When Ti2TaAl in #123 is calculated with WC, the average DOS within approximately ±0.2 eV of the Fermi level is 1.038 states/eV per atom and the average electron speed at the Fermi level is 3.374 10⁵ m/s.
When AcIF2 in #164 is calculated with r2SCAN+rVV10, the principal component of the electric field gradient at the actinium site is 12.8 ×10²¹ V/m², the (Vxx − Vyy)/Vzz at the Ac site is 0.00, the principal component of the electric field gradient at the iodine site is 2.70 ×10²¹ V/m², the (Vxx − Vyy)/Vzz at the I site is 0.00, the unsigned quadrupole coupling constant (QCC) of I is 44.9 MHz and the highest I NQR frequency is 13.5 MHz.
We ran r2SCAN+rVV10 on a cubic SmRh (110)/trigonal CaZn2P2 (0001) stack (remark: this method failed a lab check: work of separation) and found that its ideal work of separation is 1.84 J m-2.
When Sr2BiAlO6 in #87 is calculated with DFT-r2SCAN, the average atomic basin volume of strontium from Bader analysis is 15.7 Å3, the average atomic basin volume of bismuth from Bader analysis is 11.6 Å3, the average atomic basin volume of aluminum from Bader analysis is 3.3 Å3 and the average atomic basin volume of oxygen from Bader analysis is 13.1 Å3.
We ran DFT-r2SCAN on Co2Al9 in #14 and found that its formation energy per atom is -0.3 eV atom⁻¹. As measured, it has a formation enthalpy of -0.312 eV/atom (298 K).
When Ca2InCl5 in #63 is calculated with r2SCAN+rVV10, the formation energy per atom is -2.3 eV atom⁻¹.
When Zn(Ga) in corundum-type gallium oxide is calculated with DFT-HSE06, the zero-phonon energy for electron capture at a centre of charge 0 is 3.84 eV, the dFC (electron capture, initial charge state 0) is 0.72 eV, the mean phonon energy ħω for electron capture at q = 0 is 63 meV, the lower-bound estimate of the Huang–Rhys parameter S for electron trapping in charge state 0 is 11.4, the classical electron capture barrier for charge state 0 is 3.39 eV and the PL peak position for radiative electron capture by the 0 charge state is 3.12 eV.
We ran DFT-r2SCAN on UGeSe in #139 (remark: doubtful) and found that its formation energy per atom is -1.1 eV atom⁻¹.
When Y4Ta2Si3C3 in C2/c is calculated with DFT-r2SCAN, the formation energy per atom is -0.7 eV atom⁻¹.
When K3PmCl6 in P21/c is calculated with r2SCAN+rVV10, the volume is 31 Å^3/atom.
When SrCaH2Cl2 in #99 is calculated with DFT-r2SCAN, the mean Bader charge on strontium atoms is 1.55 e, the mean Bader charge on calcium atoms is 1.57 e, the mean Bader charge on hydrogen atoms is -0.73 e and the mean Bader charge on chlorine atoms is -0.83 e.
When Ag2Cu2O3 in I41/amd is calculated with DFT-PBEsol (remark: doubtful), the volume is 13 Å^3/atom. Experimentally, it has a volume of 13.22 Å³/atom (diffraction).
When Ba3SrZn8 in #156 is calculated with DFT-r2SCAN, the hyperbolic spectral bandwidth Δ(ħω) is 0.00 eV and the absorptive part ε2 of the interband dielectric function averaged from 800 to 2500 nm is 41.
When Ni4Cd in #87 is calculated with PBEsol+DMFT at 600 K with a fixed double counting, the relative DMFT spectral weight of the magnetic ions at the poorer gap edge (taken as 0 for no gap or a gap set by a wide band) is 0.00 %.
We ran BEEF-vdW on the VMoAs4 (010) surface in #8 (8.2 Å film) and found that its work function φ is 4.8 eV.
We ran DFT-PBEsol on Cs2BaSrCl6 in P4/m (remark: doubtful) and found that its hole effective mass (harmonic mean over directions) is 1.684 m_e.
We ran r2SCAN+U on Li2Co3O6 in #9 and found that its conduction-band effective mass is 47.00 m_e.
We ran r2SCAN+rVV10 on potassium thioantimonite in #198 and found that its bulk modulus B is 19 GPa.
When LiSiB6 in #64 is calculated with DFT-r2SCAN, the Li phonon band center is 329 cm^-1, the Si phonon band center is 415 cm^-1 and the B phonon band center is 689 cm^-1.
We ran DFT-r2SCAN on CaCuZn3 in #63 and found that its absorptive part of the interband relative permittivity at 3 eV is 3.0 and its absorptive part of the interband relative permittivity at 5 eV is 4.5.
When the (010) surface of CaFeO3 in P21/c (ending in 2 O over Ca) is calculated with DFT-r2SCAN, the on-site magnetic moment μ of the outermost Fe atoms is 2.79 Bohr magnetons.
We ran DFT-r2SCAN on FeRu4Al5 in #123 and found that its logarithmic derivative of the magnetic moment with respect to volume is 0.98 and its bulk modulus is 196 GPa.
When Lu(i) in M'-lutetium tantalate is calculated with r2SCAN with HSE06 band edges, the E_ZPL (hole capture, initial charge +2) is 4.09 eV, the lattice reorganization energy λ (h⁺ capture, initial q = +2) is 0.71 eV, the average phonon energy for hole capture in charge state +2 is 62 meV, the classical hole capture barrier (q = +2) is 4.05 eV, the emission peak energy for radiative hole capture in charge state +2 is 3.38 eV and the luminescence band width at 300 K for capture of a hole by the defect with charge +2 is 0.54 eV.
We ran DFT-r2SCAN on ScRhIrSi2 in #119 and found that its room-temperature resistivity is 20 μΩ cm.
When Ag5Nb8O24 in #16 is calculated with DFT-r2SCAN, the ΔE vs. competing phases is 31 meV atom⁻¹ and the Fermi-level density of states is 0.23 per eV per atom.
When amorphous Al54La46 oxynitride with 5% N is calculated with r2SCAN+rVV10 (remark: a learned potential made the glass), the high-frequency relative permittivity (ε∞) is 3.55 and the total static dielectric constant is 16.3.
We ran r2SCAN+U on CaSnVO5 in #15 and found that its energy offset ΔE to the next same-spin valence band is 2.15 eV.
We ran r2SCAN+rVV10 on KHg2AlS4 in I222 and found that its principal component of the electric field gradient at the potassium site is 0.66 ×10²¹ V/m², its (Vxx − Vyy)/Vzz at the K site is 0.12, its unsigned quadrupole coupling constant (QCC) of K is 0.958 MHz, its highest K NQR frequency is 0.480 MHz, its principal component of the electric field gradient at the aluminum site is 0.173 ×10²¹ V/m² and its (Vxx − Vyy)/Vzz at the Al site is 0.15.
When Sr4Nb2O9 in #176 is calculated with DFT-r2SCAN, the ε∞ is 3.55, the ε0 − ε∞ is 14.1, the refr. index is 1.89, the birefringence magnitude is 0.106, the sub-bandgap reflectance is 0.094 and the high-frequency polarizability α∞ is 25.8 Å³ per formula unit.
We ran DFT-HSE06 on BaSrAsI in #160 (-1.6% biaxial strain in the (11-20) plane) and found that its lowest zone-centre optic mode frequency (negative when imaginary) is 54.11 cm^-1.
We ran DFT-r2SCAN on barium metaphosphate in #162 (on the lattice of RaP2O6) and found that its lowest zone-centre optic mode frequency (negative when imaginary) is 88.98 cm^-1, its relative permittivity εr (electronic contribution, averaged over directions) is 3.069, its polarization-averaged long-wavelength refractive index is 1.752 and its birefringence Δn (ne − no) is 0.015. Experiment gives unstrained BaP2O6 (amorphous) a refractive index of 1.5899 (at 546.06 nm, melt-quenched glass).
When TiCo3Ga2 in #123 is calculated with DFT-r2SCAN, the calculated band gap Eg is 0.0 eV.